At the r²SCAN shifted to the HSE06 gap level, Y3InS6 [Cmc21] shows a refractive index at long wavelengths of 2.43, an electronic permittivity of 5.90, a refractive index at 589 nm of 2.56, a birefringence at long wavelengths of 0.083, a birefringence at 589 nm of 0.098 and a Abbe number of 14.
At the r²SCAN+U shifted to the HSE06 gap level, monoclinic NaSmCoWO₆ [P2₁] shows a refractive index at long wavelengths of 2.14, an electronic permittivity of 4.59, a refractive index at 589 nm of 2.21, a birefringence at long wavelengths of 0.056, a birefringence at 589 nm of 0.070 and a Abbe number of 21.
According to r²SCAN shifted to the HSE06 gap, orthorhombic calcium neptunium oxide Ca₂NpO₄ [Pbam] has a refractive index at long wavelengths of 1.91, an electronic permittivity of 3.66, a refractive index at 589 nm of 1.94, a birefringence at long wavelengths of 0.045, a birefringence at 589 nm of 0.052 and a Abbe number of 39.
At the r²SCAN shifted to the HSE06 gap+SOC level, NaMgBi [P4/nmm] shows a refractive index at long wavelengths of 3.51, an electronic permittivity of 12.3, a refractive index at 589 nm of 3.76, a birefringence at long wavelengths of 0.285, a birefringence at 589 nm of 0.114 and an onset of direct absorption at 1 per μm of 0.46 eV.
According to r²SCAN shifted to the HSE06 gap, NaAg2InF8 [I422] has a refractive index at long wavelengths of 1.69, an electronic permittivity of 2.85, a refractive index at 589 nm of 1.76, a birefringence at long wavelengths of 0.135, a birefringence at 589 nm of 0.188 and a Abbe number of 9.9.
According to r²SCAN shifted to the HSE06 gap+SOC, monoclinic rubidium lanthanum yttrium telluride Rb₂LaYTe₄ [P2/m] has a refractive index at long wavelengths of 2.44, an electronic permittivity of 5.95, a refractive index at 589 nm of 2.76, a birefringence at long wavelengths of 0.154, a birefringence at 589 nm of 0.293 and an onset of direct absorption at 1 per μm of 2.48 eV.
According to r²SCAN+U shifted to the HSE06 gap, hexagonal FeInO₃ has a refractive index at long wavelengths of 2.11, an electronic permittivity of 4.47, a refractive index at 589 nm of 2.20, a birefringence at long wavelengths of 0.029, a birefringence at 589 nm of 0.039 and a Abbe number of 16.
According to r²SCAN shifted to the HSE06 gap, RbTaN2 [I-42d] has a refractive index at long wavelengths of 2.25, an electronic permittivity of 5.06, a refractive index at 589 nm of 2.38, a birefringence at long wavelengths of 0.002, a birefringence at 589 nm of 0.006 and a Abbe number of 12.
According to r²SCAN shifted to the HSE06 gap, osarsite (OsAsS) [P21/c] has a refractive index at long wavelengths of 3.74, an electronic permittivity of 14.0, a refractive index at 589 nm of 4.51, a birefringence at long wavelengths of 0.134, a birefringence at 589 nm of 0.709 and an onset of direct absorption at 1 per μm of 2.16 eV.
According to r²SCAN shifted to the HSE06 gap, ZnPt(CN)4 [P42/mcm] has a refractive index at long wavelengths of 1.70, an electronic permittivity of 2.88, a refractive index at 589 nm of 1.73, a birefringence at long wavelengths of 0.137, a birefringence at 589 nm of 0.146 and a Abbe number of 31.
At the r²SCAN shifted to the HSE06 gap level, Na2BeGeAs2 [P3m1] shows a refractive index at long wavelengths of 3.01, an electronic permittivity of 9.07, a refractive index at 589 nm of 3.88, a birefringence at long wavelengths of 0.469, a birefringence at 589 nm of 0.813 and an onset of direct absorption at 1 per μm of 1.83 eV.
At the r²SCAN shifted to the HSE06 gap level, tetragonal LaCeMn₂Sb₂O₂ [P4mm] shows a refractive index at long wavelengths of 2.93, an electronic permittivity of 8.58, a refractive index at 589 nm of 3.47, a birefringence at long wavelengths of 0.151, a birefringence at 589 nm of 0.585 and an onset of direct absorption at 1 per μm of 1.47 eV.
According to r²SCAN shifted to the HSE06 gap, orthorhombic RhO(OH) [Pmn2₁] has a refractive index at long wavelengths of 2.65, an electronic permittivity of 7.01, a refractive index at 589 nm of 2.84, a birefringence at long wavelengths of 0.134, a birefringence at 589 nm of 0.191 and a Abbe number of 10.
At the r²SCAN shifted to the HSE06 gap level, monoclinic cesium lanthanum yttrium oxide Cs₃La₂YO₆ [C2/m] shows a refractive index at long wavelengths of 1.91, an electronic permittivity of 3.65, a refractive index at 589 nm of 1.95, a birefringence at long wavelengths of 0.057, a birefringence at 589 nm of 0.060 and a Abbe number of 36.
According to r²SCAN shifted to the HSE06 gap, orthorhombic rubidium sodium plutonium oxide RbNa₂Pu₂O₇ [Cmcm] has a refractive index at long wavelengths of 2.18, an electronic permittivity of 4.77, a refractive index at 589 nm of 2.45, a birefringence at long wavelengths of 0.218, a birefringence at 589 nm of 0.486 and an onset of direct absorption at 1 per μm of 2.38 eV.
At the r²SCAN+rVV10 shifted to the HSE06 gap level, monoclinic VSeBr [C2/m] shows a refractive index at long wavelengths of 2.80, an electronic permittivity of 7.81, a refractive index at 589 nm of 3.05, a birefringence at long wavelengths of 0.390, a birefringence at 589 nm of 0.957 and an onset of direct absorption at 1 per μm of 1.38 eV.
At the r²SCAN shifted to the HSE06 gap level, hexagonal silver copper fluoride AgCuF₃ [P6₃/mmc] shows a refractive index at long wavelengths of 1.73, an electronic permittivity of 2.98, a refractive index at 589 nm of 1.81, a birefringence at long wavelengths of 0.148, a birefringence at 589 nm of 0.210 and a Abbe number of 8.1.
At the r²SCAN shifted to the HSE06 gap+SOC level, monoclinic C₆H₁₈I₄N₂Pb [P2₁/c] shows a refractive index at long wavelengths of 2.04, an electronic permittivity of 4.16, a refractive index at 589 nm of 2.25, a birefringence at long wavelengths of 0.067, a birefringence at 589 nm of 0.160 and an onset of direct absorption at 1 per μm of 2.05 eV.
According to r²SCAN shifted to the HSE06 gap, monoclinic sodium protactinium niobium nitride Na₃Pa₂NbN₆ [C2/m] has a refractive index at long wavelengths of 2.62, an electronic permittivity of 6.86, a refractive index at 589 nm of 2.85, a birefringence at long wavelengths of 0.574, a birefringence at 589 nm of 0.731 and an onset of direct absorption at 1 per μm of 2.86 eV.
According to r²SCAN+rVV10 shifted to the HSE06 gap, monoclinic CuMnP₂S₆ [C2] has a refractive index at long wavelengths of 3.57, an electronic permittivity of 12.7, a birefringence at long wavelengths of 2.208, a birefringence at 589 nm of 2.293 and an onset of direct absorption at 1 per μm of 1.14 eV.
At the r²SCAN+rVV10 shifted to the HSE06 gap level, triclinic C₁₆H₁₀BrFO [P1̄] shows a refractive index at long wavelengths of 1.94, an electronic permittivity of 3.75, a refractive index at 589 nm of 2.08, a birefringence at long wavelengths of 0.659, a birefringence at 589 nm of 0.892 and an onset of direct absorption at 1 per μm of 3.03 eV.
At the r²SCAN+rVV10 shifted to the HSE06 gap level, orthorhombic C₈H₁₆B₂CaN₄ [Ccce] shows a refractive index at long wavelengths of 1.68, an electronic permittivity of 2.82, a refractive index at 589 nm of 1.71, a birefringence at long wavelengths of 0.071, a birefringence at 589 nm of 0.075 and a Abbe number of 26.
According to r²SCAN shifted to the HSE06 gap, monoclinic RbBS₃ [P2₁/c] has a refractive index at long wavelengths of 2.00, an electronic permittivity of 4.02, a refractive index at 589 nm of 2.06, a birefringence at long wavelengths of 0.255, a birefringence at 589 nm of 0.295 and a Abbe number of 23.
At the r²SCAN+rVV10 shifted to the HSE06 gap level, tetragonal potassium silver bromide K₂AgBr₄ [P4/mmm] shows a refractive index at long wavelengths of 2.57, an electronic permittivity of 6.62, a refractive index at 589 nm of 1.88, a birefringence at long wavelengths of 1.240, a birefringence at 589 nm of 0.312 and an onset of direct absorption at 1 per μm of 1.24 eV.
At the r²SCAN+U shifted to the HSE06 gap level, monoclinic bismuth vanadium oxide BiVO₃ [P2₁/c] shows a refractive index at long wavelengths of 2.50, an electronic permittivity of 6.25, a refractive index at 589 nm of 2.65, a birefringence at long wavelengths of 0.105, a birefringence at 589 nm of 0.183 and an onset of direct absorption at 1 per μm of 2.76 eV.
At the r²SCAN+rVV10 shifted to the HSE06 gap level, orthorhombic ZrSe₂Cl₁₂ [Fdd2] shows a refractive index at long wavelengths of 2.09, an electronic permittivity of 4.36, a refractive index at 589 nm of 2.19, a birefringence at long wavelengths of 0.035, a birefringence at 589 nm of 0.039 and a Abbe number of 15.
According to r²SCAN shifted to the HSE06 gap, tetragonal copper zinc tin sulfide Cu₂ZnSnS₄ [I4̄2m] has a refractive index at long wavelengths of 2.78, an electronic permittivity of 7.75, a refractive index at 589 nm of 3.03, a birefringence at long wavelengths of 0.120, a birefringence at 589 nm of 0.169 and an onset of direct absorption at 1 per μm of 1.18 eV. Measurements on Cu2ZnSnS4 (I-4) find a refractive index of 2.812 (at 619.9 nm, 300 K, spectroscopic ellipsometry). Measurements on Cu2ZnSnS4 (I-4) find an electronic permittivity of 7.2 (room-temperature ellipsometry).
At the r²SCAN+U+rVV10 shifted to the HSE06 gap level, monoclinic thallium titanium chloride Tl₃TiCl₆ [P2₁/c] shows a refractive index at long wavelengths of 2.01, an electronic permittivity of 4.05, a refractive index at 589 nm of 2.09, a birefringence at long wavelengths of 0.028, a birefringence at 589 nm of 0.032 and an onset of direct absorption at 1 per μm of 2.67 eV.
At the r²SCAN shifted to the HSE06 gap level, orthorhombic barium magnesium zinc oxide BaMgZnO₃ [Cmcm] shows a refractive index at long wavelengths of 1.91, an electronic permittivity of 3.67, a refractive index at 589 nm of 1.95, a birefringence at long wavelengths of 0.011, a birefringence at 589 nm of 0.011 and a Abbe number of 35.
According to r²SCAN+rVV10 shifted to the HSE06 gap, triclinic C₈H₈ClNO₆ [P1̄] has a refractive index at long wavelengths of 1.77, an electronic permittivity of 3.12, a refractive index at 589 nm of 1.82, a birefringence at long wavelengths of 0.466, a birefringence at 589 nm of 0.561 and a Abbe number of 16.
According to r²SCAN+rVV10 shifted to the HSE06 gap, PaSnCl6 [R-3] has a refractive index at long wavelengths of 1.88, an electronic permittivity of 3.54, a refractive index at 589 nm of 1.92, a birefringence at long wavelengths of 0.009, a birefringence at 589 nm of 0.011 and a Abbe number of 29.
At the r²SCAN shifted to the HSE06 gap level, rhombohedral lanthanum bismuth oxide LaBiO₃ [R3c] shows a refractive index at long wavelengths of 2.22, an electronic permittivity of 4.93, a refractive index at 589 nm of 2.30, a birefringence at long wavelengths of 0.025, a birefringence at 589 nm of 0.030 and a Abbe number of 21.